## ordered Ga$_{0.25}$Al$_{0.75}$N (C2/m)
DFT-PBEsol results
formation enthalpy: -1.0 eV/atom

## Sc2AlMoO6 (R3)
r2SCAN+U results
average on-site force constant of Sc: 254 N/m
average on-site force constant of Al: 266 N/m
average on-site force constant of Mo: 384 N/m
average on-site force constant of O: 216 N/m

## Zn$_{4}$B$_{6}$O$_{13}$ (I$\bar{4}$3m), Zn vacancy, growth conditions most conducive to defect formation
r2SCAN with HSE06 band edges results
defect formation energy at the valence band maximum (q = +2): 2.02 eV
defect formation energy at the valence band maximum (q = +1): 2.73 eV
defect formation energy at the valence band maximum (q = 0): 4.15 eV
defect formation energy at the valence band maximum (q = -1): 5.17 eV
defect formation energy at the valence band maximum (q = -2): 7.80 eV

## (001) Rb$_{2}$PdH$_{2}$ surface (I4/mmm), film 12.7 angstroms in thickness
HISS results
remark: doubtful: it includes the strain energy of another functional's geometry
surface energy: 0.1 J/m2

## a-Ge$_{22}$As$_{26}$Te$_{52}$ (at.%)
DFT-r2SCAN results
remark: a learned potential made the glass
zero-frequency dielectric constant: 18.7

## MoNb (Fd-3m), on the lattice of TaNb
HSEsol results
calculated electronic band gap: 0.0 eV

## MnNi$_{2}$Ir (I$\bar{4}$m2)
DFT-r2SCAN results
⟨q$_{Bader}$⟩(Mn): 0.83 e
⟨q$_{Bader}$⟩(Ni): 0.01 e
⟨q$_{Bader}$⟩(Ir): -0.85 e

## LaMg3Ga2 (C2/m)
DFT-r2SCAN results
ε$_{2}$ at 0.5 eV excluding the intraband (Drude) term: 51
ε$_{2}$ at 0.75 eV excluding the intraband (Drude) term: 44
ε$_{2}$ at 1 eV excluding the intraband (Drude) term: 36
ε$_{2}$ at 1.25 eV excluding the intraband (Drude) term: 34
ε$_{2}$ at 1.5 eV excluding the intraband (Drude) term: 33
ε$_{2}$ at 2 eV excluding the intraband (Drude) term: 26

## Ba$_{2}$PdBi$_{2}$ (C2/m)
r2SCAN+rVV10 results
Ba 5d PDOS at E$_{F}$ (states/eV/Ba atom): 0.40
Pd 4d PDOS at E$_{F}$ (states/eV/Pd atom): 0.23
Bi 6s PDOS at E$_{F}$ (states/eV/Bi atom): 0.034
Bi 6p PDOS at E$_{F}$ (states/eV/Bi atom): 0.53

## Y$_{2}$Ga$_{2}$Te (R$\bar{3}$m)
DFT-r2SCAN results
Y 4d PDOS per atom integrated over occupied states: 2.1
Y 4d-band center vs. E$_{F}$ (occupied states): -2.66 eV
Ga 4s PDOS per atom integrated over occupied states: 1.0
Ga 4s-band center vs. E$_{F}$ (occupied states): -7.05 eV
Ga 4p PDOS per atom integrated over occupied states: 2.4
Ga 4p-band center vs. E$_{F}$ (occupied states): -2.90 eV

## ordered Ga$_{0.25}$Al$_{0.75}$ (I4/mmm)
DFT-r2SCAN results
average Bader volume per Ga atom: 19.8 Å^3
average Bader volume per Al atom: 14.9 Å^3

## Mg3La3Sc3CdIn2 (Imm2)
DFT-r2SCAN results
ρ: 5.012 g cm⁻³
average nearest-neighbor distance: 3.250 Å
cell length a: 5.323 Å
b lattice parameter: 15.97 Å
lattice parameter c: 7.534 Å
average bond length from In to its 8 closest atoms: 3.263 Å

## Sc$_{2}$AlN$_{3}$ (C2/m), shear strain of +0.75% between the [010] and [100] directions
DD-r2SCANH results
calculated electronic band gap: 1.5 eV

## FeRh$_{18}$Zn$_{10}$B$_{8}$ (P4/mbm)
DFT-r2SCAN results
C11: 312 GPa
C12: 172 GPa
C13: 147 GPa
C33: 412 GPa
C44: 87.7 GPa
C66: 79.2 GPa

## Ba$_{2}$Sr$_{4}$Ca (C2/m)
DFT-r2SCAN results
total magnetic moment per atom: 0.0 μB/atom

## HfCu$_{4}$Al (F$\bar{4}$3m), Ag on the Cu site, 1 out of 16
DFT-HSE06 results
average DOS within approximately ±0.4 eV of the Fermi level: 0.366 states/eV per atom

## TiMn$_{2}$Co$_{6}$Si$_{3}$ (Immm)
DFT-r2SCAN results
formation enthalpy: -0.6 eV/atom

## half-Heusler ZrNiSn
DFT-HSE06 results
calculated direct band gap: 1.222 eV
lab value: smallest direct gap 1.0 eV (half-Heusler, single crystal, optical reflectivity with Kramers-Kronig analysis)

## YZnPO (R$\bar{3}$m), holes
r2SCAN + SOC results
S at carrier concentration 1e+18 cm⁻³ and T = 300 K: 519 μV/K
S at carrier concentration 1e+19 cm⁻³ and T = 300 K: 325 μV/K
S at carrier concentration 1e+20 cm⁻³ and T = 300 K: 147 μV/K
S at carrier concentration 1e+21 cm⁻³ and T = 300 K: 23 μV/K

## Na$_{5}$SiAs$_{3}$ (P2$_{1}$/c)
DFT-r2SCAN results
C46: 1.0 GPa

## (20$\bar{1}$) AgMo$_{6}$Te$_{6}$ surface (C2/m)
r2SCAN+D4 results
surface energy: 0.2 J/m2

## UNpBr6 (C2/m)
r2SCAN+rVV10 results
E$_{hull}$: 106 meV/atom
E$_{coh}$: 4.23 eV/atom
ρ: 5.47 g cm⁻³
E$_{form}$ (SOC): -1.704 eV/atom

## MgP2O6 (C2/c), holes
HSE06 + SOC results
peak τ-scaled power factor σS²/τ at room temperature: 11 ×10¹⁰ W/(m K² s)
peak τ-scaled power factor σS²/τ at 600 K: 11 ×10¹⁰ W/(m K² s)
peak τ-scaled power factor σS²/τ at 900 K: 10 ×10¹⁰ W/(m K² s)

## CaZrRh$_{2}$ (P4/mmm)
DFT-r2SCAN results
calcium electric field gradient (V$_{zz}$): -1.69 ×10²¹ V/m²
electric field gradient asymmetry η at the calcium nucleus: 0.00
Ca quadrupolar coupling magnitude: 1.67 MHz
highest nuclear quadrupole resonance frequency of calcium: 0.357 MHz
zirconium electric field gradient (V$_{zz}$): 1.31 ×10²¹ V/m²
electric field gradient asymmetry η at the zirconium nucleus: 0.00

## YSc2InN4 (P4/mmm)
DFT-PBEsol results
remark: without LO-TO splitting
top zone-centre optical mode: 520 cm-1

## LaScO$_{2}$Te (Cmcm)
DFT-r2SCAN results
effective electron mass in the b direction: 1.8 m0
effective electron mass in the c direction: 2.9 m0
electron effective mass along the a axis: 3.5 m0

## (103) NpPd$_{2}$Si$_{2}$ surface (I4/mmm), Pd termination above Si
DFT-r2SCAN results
work function: 4.0 eV

## Hf$_{2}$Ru$_{5}$GeB$_{2}$ (P4/mbm)
DFT-r2SCAN results
average volume per atom: 13 A^3/atom

## W$_{4}$Ge$_{3}$ (P6$_{3}$/mmc)
DFT-r2SCAN results
total magnetic moment per atom: 0.0 μB/atom

## Dy$_{3}$Au$_{3}$P$_{4}$ (I$\bar{4}$3d)
DFT-r2SCAN results
formation enthalpy: -0.9 eV/atom

## Fe$_{2}$Ni$_{4}$MgHgN$_{2}$ (I4/mmm)
PBEsol+DMFT results
largest lasting magnetic moment of any d shell in the paramagnetic regime: 2.063 μ_B
largest instantaneous d-shell magnetic moment: 2.421 μ_B

## Fe4Ni5Rh4 (I4/m)
DFT-r2SCAN results
iron electric field gradient (V$_{zz}$): -2.65 ×10²¹ V/m²
electric field gradient asymmetry η at the iron nucleus: 0.23
rhodium electric field gradient (V$_{zz}$): 1.24 ×10²¹ V/m²
electric field gradient asymmetry η at the rhodium nucleus: 0.23